Within r2SCAN+rVV10, SrCuAlTe3 (space group P21/m) is found to have a pressure derivative of the band gap of 0.9 meV/GPa, a calculated volume deformation potential of the band gap a_V of -0.04 eV, a calculated direct-gap volume deformation potential a_V of -0.39 eV and a bulk modulus (K) of 43.1 GPa. Within r2SCAN+rVV10, the cesium mercury aluminum chloride CsHgAl2Cl8 (space group R-3, rhombohedral) is found to have a magnetic moment per atom of 0.08 μB/atom. Within BLYP, LaCu2Ag3 intermetallic (space group P6/mmm, hexagonal) is found to have a calculated E_g of 0.00 eV. SrAl2Si2O8 (space group P-3c1, trigonal) (evaluated at temperature T = 600 K) was studied in DFT-r2SCAN, where its lattice thermal conductivity κ_L equals 3.5 W/m-K, its lattice thermal conductivity κ_pure of isotopically pure material equals 3.5 W/m-K, its lattice thermal conductivity at a grain size of 100 nm equals 3.0 W/m-K, its phonon thermal diffusivity D_ph equals 1.3 mm²/s, its C_V equals 2.62 MJ/(m³ K) and its heat-capacity-weighted anharmonic phonon linewidth as a percentage of frequency equals 2.7. Ta3Fe8Pt intermetallic (space group R3m, rhombohedral) was studied in DFT-r2SCAN, where its magnetic moment per atom equals 1.38 μB/atom. the iron tin bromide Fe2SnBr8 (space group C2/m, monoclinic) was studied in r2SCAN+U+rVV10, where its E_form equals -0.66 eV per atom. Heusler MnCo2Si (space group Fm-3m, cubic) was studied in DFT-r2SCAN, where its elastic Debye temperature θ_D equals 612.0 K. Measurements on it find a Debye temperature of 520 K (calorimetric, low-temperature specific heat). TiO2-doped HfO2 glass (14 mol% TiO2) was studied in r2SCAN+rVV10 (remark: a learned potential made the glass), where its dielectric constant (electronic part) equals 4.62 and its relative permittivity ε_r (static) equals 21.4.